Simulation summary

- CsZnCrSe3 in Cmcm: r2SCAN+rVV10 (remark: the magnetic order is undecided) maximum on-site magnetic moment 3.03 μ_B, saturation magnetization 0.23 T, energy by which FM order is favored over the best competing order 1 meV per magnetic atom
- Sc3CrN4 in Pm-3m: DFT (PBE) maximum on-site magnetic moment 2.31 μ_B, saturation magnetization 0.00 T, energy by which FM order is favored over the best competing order -203 meV per magnetic atom
- Rb2MnF5 in Cmc21: r2SCAN+U+rVV10 (remark: the magnetic order is undecided) maximum on-site magnetic moment 3.27 μ_B, saturation magnetization 0.32 T, energy by which FM order is favored over the best competing order 0.0 meV per magnetic atom [experiment: Rb2MnF5 (P4/mmm): ordered moment 3.3 μB (for Mn, give or take 0.1, by neutron diffraction, on a powder)]
- BaCr(BO3)(CO3) in R3c: DFT (PBE) maximum on-site magnetic moment 2.35 μ_B, saturation magnetization 0.00 T, energy by which FM order is favored over the best competing order 0.0 meV per magnetic atom
- LaBiMn2O6 in Imm2: DFT (PBE) maximum on-site magnetic moment 3.29 μ_B, saturation magnetization 0.76 T, unsigned degree of spin polarisation at EF 100 %, energy by which FM order is favored over the best competing order 32 meV per magnetic atom
- MgV7O8 in C2/m: r2SCAN meta-GGA maximum on-site magnetic moment 2.08 μ_B, saturation magnetization 0.00 T, energy by which FM order is favored over the best competing order -409 meV per magnetic atom
- CeNi2Sn2 in P4/nmm: r2SCAN meta-GGA maximum on-site magnetic moment 0.96 μ_B, saturation magnetization 0.00 T, unsigned degree of spin polarisation at EF 0.0 %, energy by which FM order is favored over the best competing order -9 meV per magnetic atom
- FeIr3 in Pm-3m: r2SCAN meta-GGA maximum on-site magnetic moment 3.21 μ_B, saturation magnetization 0.00 T, unsigned degree of spin polarisation at EF 0.0 %, energy by which FM order is favored over the best competing order -53 meV per magnetic atom